DFT-HSE06 gives an As-for-Al substitution (next to 2 Al and 10 Pt) in Pt5Al3 [Pbam, #55] (substituted fraction x = 1/12) an electronic density of states near the Fermi level (within about 0.4 eV) of 0.264 states/eV per atom.
DFT-PBEsol predicts that Ti2Ge [I4/mmm, #139] has an electronic density of states near the Fermi level (within about 0.4 eV) of 0.902 states/eV per atom.
N12 gives Ta6CN5 [Amm2, #38] an electronic density of states near the Fermi level (within about 0.4 eV) of 0.126 states/eV per atom.
DFT-PBEsol predicts that a Hg-for-Ga substitution in Cr6GaAs [Pm-3, #200] (substituted fraction x = 1/4) has an electronic density of states near the Fermi level (within about 0.4 eV) of 0.798 states/eV per atom.
DFT-r2SCAN gives TiRh2Pd [P4/mmm, #123] an electronic density of states near the Fermi level (within about 0.4 eV) of 0.800 states/eV per atom.
DFT-HSE06 gives Sc6ZnHg2Al3 [Cmmm, #65] an electronic density of states near the Fermi level (within about 0.4 eV) of 0.448 states/eV per atom, a frequency of the highest optical mode at Γ in the computed cell of 301.2 cm⁻¹ and an E_mix (ref. Sc2ZnAl and Sc2HgAl, both P4/mmm) of 3.811 meV atom⁻¹.
r²SCAN+SOC predicts that CsUAgS3 [Cmcm] has an electronic density of states near the Fermi level (within about 0.4 eV) of 0.347 states/eV per atom, a largest local spin magnetic moment μ_spin of 1.965 Bohr magnetons and a largest magnitude of the atomic orbital moment μL of 0.980 Bohr magnetons.
DFT-r2SCAN gives BaSrPtGe [R3m, #160] an electronic density of states near the Fermi level (within about 0.4 eV) of 0.727 states/eV per atom.
DFT-PBEsol predicts that a Sn-for-Al substitution in MgZr6Al [P4/mmm, #123] (substituted fraction x = 1/4) has an electronic density of states near the Fermi level (within about 0.4 eV) of 0.932 states/eV per atom.
vdW-DF-cx gives a Ni-for-Ru substitution in Sc3RuAl2 [P4/mmm, #123] (substituted fraction x = 1/4) an electronic density of states near the Fermi level (within about 0.4 eV) of 0.466 states/eV per atom.
DFT-PBEsol gives TiNb5Ni6 [Immm] an electronic density of states near the Fermi level (within about 0.4 eV) of 0.996 states/eV per atom.
HSEsol predicts that Y3InO [P63/mmc] has an electronic density of states near the Fermi level (within about 0.4 eV) of 0.734 states/eV per atom, an arithmetic mean of the Voigt and Reuss shear moduli of 52.53 GPa, a Young's modulus E in the Hill approximation of 128.9 GPa, a C11 of 152.6 GPa, a C12 of 45.55 GPa and a C13 of 38.09 GPa.
optB86b-vdW gives a W-for-Hf substitution (6-fold site) in Hf10VSnSb4 [C2, #5] (substituted fraction x = 1/20) an electronic density of states near the Fermi level (within about 0.4 eV) of 0.792 states/eV per atom.
r²SCAN+SOC predicts that TiCu2 [Cmcm] has an electronic density of states near the Fermi level (within about 0.4 eV) of 0.544 states/eV per atom.
rev-vdW-DF2 predicts that a Rh-for-Ti substitution in B2 TiRu (substituted fraction x = 1/16) has an electronic density of states near the Fermi level (within about 0.4 eV) of 0.469 states/eV per atom.
DFT-PBEsol predicts that Pd2GaAl2 [C2/m] has an electronic density of states near the Fermi level (within about 0.4 eV) of 0.244 states/eV per atom.
DFT-r2SCAN predicts that L10 PtMn (+0.75% [100] uniaxial strain) (remark: doubtful: the run may have ended in a false, metastable or unconverged electronic or spin state) has an electronic density of states near the Fermi level (within about 0.4 eV) of 0.356 states/eV per atom and a largest local spin magnetic moment μ_spin of 3.904 Bohr magnetons. When unstrained PtMn (P4/mmm) is measured, the ordered moment is 4.3 μB (for Mn, at room temperature).
r²SCAN+SOC predicts that a neutral vanadium vacancy defect (next to 3 C and 3 N) in Nb3V2C2N3 [P3m1, #156] (40-site supercell) has an electronic density of states near the Fermi level (within about 0.4 eV) of 0.411 states/eV per atom.
DFT-PBEsol predicts that Pt5NiCu6 [Immm, #71] has an electronic density of states near the Fermi level (within about 0.4 eV) of 1.216 states/eV per atom.
DFT-r2SCAN predicts that Ti2WAl3 [P2/m, #10] has an electronic density of states near the Fermi level (within about 0.4 eV) of 0.578 states/eV per atom and a frequency of the highest optical mode at Γ in the computed cell of 364.1 cm⁻¹.
r²SCAN+rVV10 predicts that a neutral Ge vacancy (4-fold site) in Ge2SiC [R3m] (28-atom cell) (remark: doubtful: the average over energy may be far from the value at the Fermi level itself, and can even change the other way) has an electronic density of states near the Fermi level (within about 0.4 eV) of 0.102 states/eV per atom.
DFT-PBEsol gives A15 Mo3Pt [Pm-3n] an electronic density of states near the Fermi level (within about 0.4 eV) of 0.993 states/eV per atom.
BEEF-vdW predicts that a neutral N interstitial defect in Mo3MnGa2C2 [P3m1, #156] (32-site supercell) has an electronic density of states near the Fermi level (within about 0.4 eV) of 0.539 states/eV per atom, a DOS spin polarization near EF of -11.22 %, a total magnetization of the cell of 8.117 Bohr magnetons and a largest local spin magnetic moment μ_spin of 2.514 Bohr magnetons.
DFT-PBEsol predicts that a Sc-for-Ti substitution in CsCl-type TiCo (substituted fraction x = 1/16) has an electronic density of states near the Fermi level (within about 0.4 eV) of 1.091 states/eV per atom, a DOS spin polarization near EF of 11.56 %, a total magnetization of the cell of 11.05 Bohr magnetons and a largest local spin magnetic moment μ_spin of 0.775 Bohr magnetons.
DFT-r2SCAN gives ordered MnFeCoSn0.5Si0.5 [P-4m2, #115] an electronic density of states near the Fermi level (within about 0.4 eV) of 0.759 states/eV per atom, a DOS spin polarization near EF of -41.49 % and a largest local spin magnetic moment μ_spin of 2.779 Bohr magnetons.
optB88-vdW predicts that Sn6GeC5 [P3m1, #156] has an electronic density of states near the Fermi level (within about 0.4 eV) of 0.305 states/eV per atom.
DFT-r2SCAN gives Sc3SiSe2 [Immm, #71] an electronic density of states near the Fermi level (within about 0.4 eV) of 0.347 states/eV per atom.
DFT-PBEsol predicts that TaNi [P4/nmm, #129] has an electronic density of states near the Fermi level (within about 0.4 eV) of 0.549 states/eV per atom, an arithmetic mean of the Voigt and Reuss shear moduli of 87.24 GPa, a Young's modulus E in the Hill approximation of 232.4 GPa, a C11 of 298.2 GPa, a C12 of 205.3 GPa and a C13 of 181.3 GPa.
MS-B86bl gives Cu6MgGe [Cmmm, #65] (P4/mmm-type ordering) an electronic density of states near the Fermi level (within about 0.4 eV) of 0.292 states/eV per atom.
DFT-PBEsol predicts that V3WRh8 [C2/m, #12] (remark: doubtful: it relaxed to a cell whose proportions differ from the given one's by over 8%) has an electronic density of states near the Fermi level (within about 0.4 eV) of 1.061 states/eV per atom, an arithmetic mean of the Voigt and Reuss shear moduli of 116.7 GPa, a Young's modulus E in the Hill approximation of 305.8 GPa, a frequency of the highest optical mode at Γ in the computed cell of 297.5 cm⁻¹, an E_mix (ref. WRh2 and VRh2, both I4/mmm) of 1.217 meV atom⁻¹ and a VRH Poisson's ratio of 0.310.
r²SCAN+SOC gives Ir5RhSi4 [C2/m, #12] an electronic density of states near the Fermi level (within about 0.4 eV) of 0.212 states/eV per atom.
rev-vdW-DF2 gives Ti4S2Se5Te [P3m1] (on the lattice of Hf4S2Se5Te) (remark: doubtful: the average over energy may be far from the value at the Fermi level itself, and can even change the other way) an electronic density of states near the Fermi level (within about 0.4 eV) of 0.556 states/eV per atom.